1. InNiBi (F-43m): PBEsol+DMFT electronic specific-heat coefficient γ 3.486 mJ/(mol K²)
2. (001)-oriented InCo4O8 surface (#216), 4.1 Å film: PBEsol+DMFT electronic specific-heat coefficient γ 88.75 mJ/(mol K²)
3. Cu2Y2O5 (#12): PBEsol+DMFT (remark: doubtful: the run may have ended in a false, metastable or unconverged electronic or spin state) electronic specific-heat coefficient γ 31.734 mJ/(mol K²)
4. TaNb2Mo3 (P4/mmm): PBEsol+DMFT electronic specific-heat coefficient γ 9.246 mJ/(mol K²)
5. ZrCo2Si2 (#69): PBEsol+DMFT electronic specific-heat coefficient γ 7.490 mJ/(mol K²)
6. TiMo2Se6 (#162): PBEsol+DMFT electronic specific-heat coefficient γ 10.971 mJ/(mol K²)
7. Cd2Ni3Y3N2 (#166): PBEsol+DMFT electronic specific-heat coefficient γ 11.84 mJ/(mol K²)
8. Mg2TiTaN4 (P2/m): PBEsol+DMFT electronic specific-heat coefficient γ 5.032 mJ/(mol K²)
9. AlNi (R-3m): PBEsol+DMFT electronic specific-heat coefficient γ 2.026 mJ/(mol K²)
10. Ni3In (Pm-3m): PBEsol+DMFT electronic specific-heat coefficient γ 26.556 mJ/(mol K²) [experimental value: Ni3In (P63/mmc): Sommerfeld coefficient = 51.6 mJ/(mol K²) (with the phonons' share taken from Ni₃Sn, at a low temperature, from the heat capacity, on a sintered polycrystal)]
11. Ti2VPtN (P4/mmm): PBEsol+DMFT electronic specific-heat coefficient γ 11.295 mJ/(mol K²)
12. Fe2CuAl3 (P4/mmm): PBEsol+DMFT electronic specific-heat coefficient γ 18.192 mJ/(mol K²)
13. (101)-oriented Rh4MnTi5 surface (#123), 5.8 Å film: PBEsol+DMFT electronic specific-heat coefficient γ 28.83 mJ/(mol K²)
14. Al4CuTi (#156): PBEsol+DMFT electronic specific-heat coefficient γ 11.046 mJ/(mol K²)
15. GaRhFeZr (#216): PBEsol+DMFT electronic specific-heat coefficient γ 1.624 mJ/(mol K²)
16. Ni2SrP2 (#139): PBEsol+DMFT electronic specific-heat coefficient γ 8.100 mJ/(mol K²)